According to r2SCAN meta-GGA, Li8CdGa2 in R-3m, No. 166 has a wavelength (dip in reflectance) of 440 nm and a reflectance (dip in reflectance) of 19 %.
According to r2SCAN+SOC, arsenopyrite-type RuSbTe (remark: The undoped crystal's own electrons and holes change the coefficient by 10 μV/K or more up to 10¹⁸ per cm³ at 600 K and up to 10¹⁹ at 900 K, and the second set's often at heavier doping and lower temperature too. Those values hang on the gap, and on giving electrons and holes the same relaxation time. r2SCAN usually makes a gap too narrow. HSE06 gives these bands a gap of 1.05 eV) has a undoped Seebeck coefficient (600 K) of 184 μV/K and a undoped Seebeck coefficient (900 K) of 92 μV/K.
According to r2SCAN meta-GGA, Ti6PdAu in Pm-3, No. 200 has a states at Fermi level with spin-orbit coupling of 0.81 per eV per atom.
At the r2SCAN+U level, Ba2YMoO6 in P21/c shows an electrons per atom (filled shells, O 2p) of 5.0 and a band centre from the valence band top (filled shells, O 2p) of -3.43 eV.
According to rev-vdW-DF2, Zr2TiNb6 in Fmmm, No. 69 has a density of states within about 0.4 eV of the Fermi level of 1.435 states/eV per atom.
At the HSE06+SOC level, Ba4Hf3S10 in I4/mmm, No. 139 shows a undoped conductivity over relaxation time (900 K) of 0.0021 ×10¹⁸ per Ω m s.
At the r2SCAN+rVV10 level, a Pm-3m PrMg(110)/Fd-3m CoAl2O4(110) junction (remark: this method failed a lab check: work of separation) shows a work of separation of 2.22 J/m².
According to r2SCAN meta-GGA, the (112) surface of tetragonal YNbO4 in I41/a (ending in O over 2 O) has a filled surface states above valence top of 0.31 eV and a tensile surface stress averaged over directions of 1.2 N/m.
According to r2SCAN+D3(BJ), a substitutional Ti impurity at the Sn site in Sn6SiO8 in I-4m2, No. 119 (1 out of 12) (remark: doubtful: the moment doesn't fit the electron count, so bands are partly filled on this k-mesh) has a net spin moment of the cell of 1.333 μB and a largest spin moment on one atom of 0.562 μB.
At the r2SCAN meta-GGA level, GdNiAl2 in Cmcm, No. 63 shows a plasma frequency of 3.86 eV, a rms Fermi velocity of 4.70 ×10⁵ m/s, a resistivity times mean free path of 17.4 ×10⁻¹⁶ Ω m², a lowest plasma frequency of 3.34 eV, a highest plasma frequency of 4.38 eV and a resistivity times mean free path along best axis of 13.6 ×10⁻¹⁶ Ω m².
At the r2SCAN meta-GGA level, Zr2AlC in R-3m, No. 166 shows an electron phonon coupling lambda of 0.37, a three lowest branches share of lambda of 59 %, a superconducting temperature of 0.13 K, a superconducting temperature anisotropic of 0.31 K, a superconducting temperature by McMillan's formula of 0.16 K and a superconducting temperature by Allen and Dynes formula of 0.17 K.
At the DFT (PBEsol) level, Sn3Pb5O12 in P1 (-0.5% biaxial strain in the (001) plane) shows a volume of 15 Å³/atom.
At the r2SCAN meta-GGA level, the (10-1) surface of Fe3Al2Si3 in P-1 (ending in FeAl over Si) shows an outer atoms move out from slab middle (Al) of 0.01 Å and an outer atoms move out from slab middle (Fe) of -0.29 Å.
At the r2SCAN+rVV10 level, La4GaSeS2 in P2/m shows a unscreened plasma energy of free electrons of 2.84 eV, a least unscreened plasma energy over polarisations of 2.61 eV, a lowest plasmon of 11.52 eV, a plasmonic quality −ε1/ε2 at 633 nm of 0.25, a sunlight absorbed by an opaque piece of 55 % and a daylight through a 10 nm film of 58 %.
At the r2SCAN+rVV10 with HSE06 band edges level, a S monovacancy in ScPSe3S in P-1, No. 2 (growth conditions giving the lowest defect formation energy) (remark: further charges may be stable) shows a formation energy with Fermi level at valence band top (charge +2) of 0.49 eV and a formation energy with Fermi level at valence band top (charge 0) of 1.08 eV.
According to r2SCAN meta-GGA, Ca2Cu3Ga4 in Fmmm, No. 69 has a nearest neighbours (Cu–Ga) of 2.48 Å and a nearest neighbours (Ca–Ga) of 3.08 Å.
According to r2SCAN meta-GGA, Ag2AuSn in P3m1, No. 156 has a lattice constant a of 3.070 Å, a lattice constant c of 9.585 Å, a density of 11.28 g/cm³, a mean distance to the nearest neighbour of 2.908 Å and a mean distance from Sn to its 12 nearest neighbours of 3.081 Å.
According to r2SCAN shifted to the HSE06 gap+SOC, Na2Po in Fm-3m has a refractive index at long wavelengths of 2.27, an electronic permittivity of 5.16, a refractive index at 589 nm of 2.47, an onset of direct absorption at 1 per μm of 1.37 eV, a calculated onset above band gap of 0.04 eV and an onset of direct absorption at 10 per μm of 2.82 eV.
At the r2SCAN meta-GGA level, D024 TiPt3 shows a lattice constant a of 5.556 Å, a lattice constant c of 9.047 Å, a density of 17.39 g/cm³, a mean distance to the nearest neighbour of 2.773 Å, a shortest distance from Ti to its first shell of neighbours of 2.773 Å and a longest distance from Ti to its first shell of neighbours of 2.778 Å. In experiments on it, a = 5.52, c = 9.029 Å (D0_24, Ni3Ti type).
According to r2SCAN+U, Zn2FeV3O11 in P-1, No. 2 has a mean electron mass of 39.00 m_e.
According to r2SCAN meta-GGA, La2PdCu4Ge3 in P-4m2, No. 115 has a unscreened plasma energy of free electrons of 3.91 eV, a least unscreened plasma energy over polarisations of 3.01 eV, a lowest plasmon of 14.07 eV, a plasmonic quality −ε1/ε2 at 633 nm of 0.08, a sunlight absorbed by an opaque piece of 43 % and a daylight through a 10 nm film of 29 %.
At the r2SCAN meta-GGA level, TbCu(SO4)(OH)3 in Pnma, No. 62 shows a rms displacement along one axis at 298 K (Tb) of 0.074 Å, a rms displacement along one axis at 298 K (Cu) of 0.097 Å, a rms displacement along one axis at 298 K (H) of 0.160 Å, a rms displacement along one axis at 298 K (S) of 0.083 Å and a rms displacement along one axis at 298 K (O) of 0.118 Å.
At the r2SCAN meta-GGA level, Ag6TeO6 in R-3, No. 148 (at a temperature of 300 K) shows a lattice thermal conductivity of 1.2 W/(m K), an isotopically pure lattice thermal conductivity of 1.2 W/(m K), a lattice thermal conductivity in 100 nm grains of 1.1 W/(m K), a lattice thermal diffusivity of 0.48 mm²/s, an isochoric heat capacity of 2.46 MJ/(m³ K) and a heat capacity weighted anharmonic linewidth percent of frequency of 7.0.
According to HSE06+D3, K3Cu3Th2S7 in Cmcm, No. 63 has a calculated least direct gap of 2.36 eV. When it is measured, the optical gap is 2.49 eV (at an unstated temperature, by optical spectroscopy).